HSE06 predicts that Ti5Mo (space group P-3m1, #164) has a density of states within about 0.2 eV of the Fermi energy of 1.236 states/eV per atom.
r2SCAN predicts that Cu2CdGeSe3S (space group Cm) has an electron effective mass at 13° from the normal to the ab plane of 0.072 mₑ, an effective mass of electrons along the crystallographic b axis of 0.088 mₑ and an effective electron mass at 13° to the a direction of 0.090 mₑ.
PBEsol gives VO (space group P4/nmm, #129) (shear strain of +0.75% between the [100] and [001] directions) a lowest optical phonon frequency at Γ (imaginary shown as negative) of 175.3 cm⁻¹.
r2SCAN predicts that SnCd2SSe2 (space group P3m1, #156) (remark: without LO-TO splitting) has a top zone-centre optical mode of 213 cm⁻¹.
r2SCAN predicts that AgZnGaS3 (space group Cm, #8) (300 K) has a 100 × F_cubic/F_harmonic at classical thermal displacements of 21, a percentage contribution of four-phonon processes to the scattering of heat-carrying phonons of 29 and a tunnelling contribution as a percentage of thermal conductivity of 3.
r2SCAN with HSE06 band edges gives S_As in CuGeAsS (space group R3m, #160) (defect formation energy minimized over growth conditions) (remark: further charges may be stable) a midgap formation energy of 1.11 eV.
r2SCAN+D3(BJ) predicts that Hf3S4Te2 (space group C2/m, #12) has an enthalpy of formation of -1.6 eV atom⁻¹.
r2SCAN + spin-orbit coupling predicts that V3Cr2Mn (space group P4/mmm) has a magnetocrystalline anisotropy constant of -0.10 MJ/m³, a MAE of -0.0082 meV per magnetic atom and a spin contribution to the magnetization of 0.22 T.
r2SCAN + spin-orbit coupling gives NaBaHgAs (space group F-43m, #216) a spin splitting ΔE_VB of 24 meV, a valence-band linear Rashba/Dresselhaus spin-splitting coefficient of 0.45 eV Å and an energy separation of the spin-split conduction bands of 29 meV.
r2SCAN predicts that CrW2TeO12 (space group P1) has a V_zz(Cr) of 4.24 ×10²¹ V/m², a Cr quadrupolar asymmetry parameter η_Q of 0.17, a Cr NQCC (absolute value) of 15.4 MHz, a Cr NQR frequency ν_NQR (highest line) of 7.73 MHz, a V_zz(Te) of -1.48 ×10²¹ V/m² and a Te quadrupolar asymmetry parameter η_Q of 0.58.
r2SCAN+U gives Ba2CoB6O12 (space group R-3, #148) an average on-site force constant of Ba of 98 N/m, an average on-site force constant of Co of 150 N/m, an average on-site force constant of B of 651 N/m and an average on-site force constant of O of 394 N/m.
r2SCAN+rVV10 predicts that ScPS4 (space group P-1, #2) has an elastic constant C45 of 1.5 GPa, an elastic constant C46 of -1.9 GPa and an elastic constant C56 of 1.6 GPa.
r2SCAN gives PbAs2O4 (space group P21/c, #14) (300 K) a frequency at which the normalised accumulated lattice thermal conductivity for 100 nm crystallites reaches 50% of 29 cm⁻¹ and a frequency at which the normalised accumulated lattice thermal conductivity for 100 nm crystallites reaches 90% of 380 cm⁻¹.
r2SCAN predicts that Mg3Ag4Ga4 (space group C2/m) has an unscreened free-carrier plasma energy ħω_p of 5.90 eV, a smallest eigenvalue of the unscreened plasma frequency tensor of 4.74 eV, a lowest plasmon energy of 11.20 eV, a −ε′/ε″ (633 nm) of 0.49, a solar absorptivity of the opaque material of 25 % and a fraction of daylight transmitted by a 10-nm-thick film of 16 %.
r2SCAN gives TaVO4 (space group I41md) a magnetization M of 0.3 μ_B/atom.
HSE06 gives MoOF3 (space group Cmcm) a calculated E_g (direct) of 0.94 eV and a calculated band gap including spin-orbit coupling of 0.91 eV.
r2SCAN predicts that Ta4MoC4 (space group I4/m) has an enthalpy of formation of -0.6 eV atom⁻¹.
r2SCAN predicts that stannite-type Ag2FeSnS4 has a specific isochoric heat capacity c_v at T = 298 K of 0.355 J/(g K).
PBEsol predicts that Lu4InTe3 (space group P2/c, #13) has an enthalpy of formation of -1.0 eV atom⁻¹.
r2SCAN predicts that MnCo8 (space group I4/mmm, #139) has a d_NN(Co–Co) of 2.40 Å and a NN Mn–Co separation of 2.55 Å.
HSE06 predicts that Li_Zn in Zn2SeS (space group R3m, #160) (3a site at (0, 0, 0.49)) has a (0/−1) acceptor level above the valence band of 0.10 eV and a (0/−1) acceptor level below the conduction band of 2.51 eV.
r2SCAN+rVV10 gives Tl3SbSe3 (space group P213, #198) a hull distance of 0.0 meV/atom, a cohesion energy of 2.99 eV atom⁻¹, a mass per unit volume of 7.65 g/cm^3 and a SOC-corrected formation energy of -0.365 eV atom⁻¹.
rVV10 gives PtSSe (space group C2/m, #12) (+2.4% isotropic strain within the (100) plane) a lowest optical phonon frequency at Γ (imaginary shown as negative) of 91.47 cm⁻¹.
PBEsol predicts that TiNbGe (space group P4/nmm, #129) (remark: doubtful) has a free-carrier plasma energy in the c direction of 2.912 eV and an out-of-plane (c-axis) ρλ product of 24.67 10⁻¹⁶ Ω m².
MACE-MPA-0 (machine-learned potential) gives Sr2ZnSb2 (space group Cmc21, #36) a VRH shear modulus G of 15.56 GPa, a VRH Young's modulus of 39.55 GPa, a ν (Hill average) of 0.271, a v_L (polycrystal) of 3.168 km s⁻¹, a v_t (polycrystal) of 1.776 km s⁻¹ and a θ_D from elastic constants of 184.2 K. As measured, Sr2ZnSb2 (P63/mmc) has a longitudinal speed of sound of 3.767 km/s (polycrystal, 295 K, ultrasonic pulse), a transverse speed of sound of 2.174 km/s (polycrystal, 295 K, ultrasonic pulse) and a Debye temperature of 227 K (polycrystal, from elastic constants, from room-temperature ultrasonic sound velocities).
r2SCAN gives Li2Cr2O7·2H2O (space group C2/c, #15) a V_zz(Cr) of 3.78 ×10²¹ V/m², a Cr quadrupolar asymmetry parameter η_Q of 0.39, a Cr NQCC (absolute value) of 13.7 MHz and a Cr NQR frequency ν_NQR (highest line) of 7.02 MHz.
r2SCAN+rVV10 gives MgAs4 (space group P41212, #92) a G-modulus of 31 GPa and a Young's modulus of elasticity of 78 GPa.
PBEsol gives Cr3Pd2 (110) (space group I4/mmm, #139) (d_slab = 5.9 Å) (remark: doubtful) a calculated bandgap of 0.0 eV.
r2SCAN+rVV10 predicts that a-Zn24.3In16.3Sn3.5O55.8 (remark: a learned potential made the glass) has a mass density ρ_m of 6.189 g/cm^3, a Young's modulus of elasticity of 104.040 GPa, an average cation CN of 4.843, a bond length (mean) of 2.067 Å and a formation energy E_f of -1.650 eV atom⁻¹.
r2SCAN+rVV10 predicts that AlSe (space group R3m, #160) has a largest eigenvalue of κ_lat (r2SCAN, phonon BTE, T = 300 K) of 35.03 W m⁻¹ K⁻¹.
HSE06 predicts that Fr2RbGaF6 (space group Fm-3m, #225) has a calculated E_g (direct) of 8.10 eV, a calculated band gap including spin-orbit coupling of 7.82 eV and a calculated min. direct gap (incl. SOC) of 7.84 eV.
r2SCAN predicts that Mg3Ni (space group P42/mnm, #136) has an average atomic basin volume of magnesium from Bader analysis of 9.7 Å³ and an average atomic basin volume of nickel from Bader analysis of 49.2 Å³.